Experimental results

composition & method & conventional cell volume [Å³] \\
\hline
BaHfN2 (P4/nmm, 8 atoms per cell, powder, diffraction) & experiment & 143 \\
MgP4 (P21/c, Z = 2, diffraction) & experiment & 195 \\
TiC (fcc rocksalt, Fm-3m, Z = 4, ceramic, X-ray diffraction) & experiment & 81 \\
GaRu (CsCl type, Pm-3m, 2 atoms per cell) & experiment & 27 \\
Cs2SnCl6 (K2PtCl6 type, Fm-3m, 36 atoms per cell) & experiment & 1110 \\
GePb3O5 (P21, Z = 2, diffraction) & experiment & 300 \\
LaAgBi2 (tetragonal layered, CaMnBi2-type, P4/nmm, Z = 2, powder X-ray diffraction) & experiment & 223 \\
Ca4LaB3O10 (Cm, Z = 2, diffraction) & experiment & 468 \\
Rb2MnCl6 (Fm-3m, Z = 4, powder) & experiment & 947 \\
CaF2 (fluorite, Fm-3m, 12 atoms per cell, 302 K, x-ray powder diffraction) & experiment & 163 \\
Eu3SiO (Pnma, 20 atoms per cell, single crystal, 100 K, single-crystal XRD) & experiment & 491 \\
Fe3W3C (cubic, Fd-3m, 112 atoms per cell) & experiment & 1350 \\